With r²SCAN, we obtain for SrMgO2 (Pnma) (remark: without LO-TO splitting) a highest optical phonon frequency at Γ of 673 1/cm.

With r²SCAN, we obtain for Co9 Fe1 Pt2 (P3m1) (remark: without LO-TO splitting) a highest optical phonon frequency at Γ of 306 1/cm.

With r²SCAN, we obtain for rhombohedral Cr2S3 (R-3) (remark: without LO-TO splitting) a highest optical phonon frequency at Γ of 364 1/cm. Experimentally, it has a highest zone-centre phonon of 363.5 cm⁻¹ (powder, Raman).

With PET-OMat-S (machine-learned potential), we obtain for MnCoNiSn (F-43m) (on the lattice of MnCoNiAl) (remark: without LO-TO splitting) a highest optical phonon frequency at Γ of 291 1/cm.

With PBEsol, we obtain for Cd2 Hg1 S1 Se2 (P3m1) (remark: without LO-TO splitting) a highest optical phonon frequency at Γ of 254 1/cm.

Calculations on Ag1 Cd1 Cu1 S4 Si1 (I4̄) with r²SCAN (remark: without LO-TO splitting) yield a highest optical phonon frequency at Γ of 497 1/cm.

With r²SCAN, we obtain for Cu2 Na1 Nb1 S4 (Ama2) (remark: without LO-TO splitting) a highest optical phonon frequency at Γ of 457 1/cm.

Calculations on Ca4 Ge1 Si1 (R3̄m) with PET-OMAD-S (machine-learned potential) (remark: without LO-TO splitting) yield a highest optical phonon frequency at Γ of 225 1/cm.

With PBEsol, we obtain for Ca3 O6 Sc2 (I4/mmm) (fixed Ca₃Al₂O₆ cell) (remark: without LO-TO splitting) a highest optical phonon frequency at Γ of 824 1/cm.

With PBEsol, we obtain for O3 Sr1 Ti1 (P2₁/m) (ε = +3% along [001], all other strain components zero) (remark: without LO-TO splitting) a highest optical phonon frequency at Γ of 827 1/cm. In experiments on unstrained O3 Sr1 Ti1 (cubic perovskite, Pm-3m), the highest zone-centre phonon is 544 cm⁻¹ (single crystal, 300 K, infrared ellipsometry).

Calculations on I6 Mg2 Mn1 (C2/m) (fixed Mg₂CaI₆ cell) with rVV10 (remark: without LO-TO splitting) yield a highest optical phonon frequency at Γ of 222 1/cm.

With PET-MAD-S 1.6 (machine-learned potential), we obtain for SrMgAg2In2 (P-3m1) (+3% shear strain between [1-100] and [0001]) (remark: without LO-TO splitting) a highest optical phonon frequency at Γ of 184 1/cm.

With SevenNet-l3i5 (machine-learned potential), we obtain for Ca2 O4 Ti1 (P4₁22) (remark: without LO-TO splitting) a highest optical phonon frequency at Γ of 644 1/cm.

Calculations on PrBi2O4Cl (P4/mmm) with r²SCAN (remark: without LO-TO splitting) yield a highest optical phonon frequency at Γ of 525 1/cm.

With r2SCAN+rVV10, we obtain for Ba3MnUS6 (R-3c) (remark: without LO-TO splitting) a highest optical phonon frequency at Γ of 319 1/cm.

With SOGGA11, we obtain for V2Fe (P-3m1) (remark: without LO-TO splitting) a highest optical phonon frequency at Γ of 285 1/cm.